DFT results

CdK2 [P6/mmm]
functional: PBEsol
volume: 41.3 Å³ per atom

BaNi0.5Co0.5O3 [P63/mmc], random alloy
functional: r²SCAN+U
volume: 13.3 Å³ per atom

CoHgCs2Cl6 [Fm-3m]
functional: r²SCAN+U+rVV10
volume: 26.8 Å³ per atom

La6Mn2InGaS14 [P3], spins alternating (0001) planes
functional: r²SCAN+rVV10
volume: 23.1 Å³ per atom

ZnHf2N [P63/mmc]
functional: r2SCAN
volume: 15.5 Å³ per atom

PbZrHf2Se8 [P3m1]
functional: HSE06+D3(BJ)
volume: 24.3 Å³ per atom

CaLaSe2 [P4/mmm], -0.75% biaxial strain in the (001) plane
functional: HSE06
volume: 26.9 Å³ per atom

TiP-type ZrAs, under 10 GPa pressure
functional: optPBE-vdW
volume: 19.4 Å³ per atom
expt.: ZrAs (P63/mmc) at ambient pressure: volume = 20.16 Å³/atom (diffraction)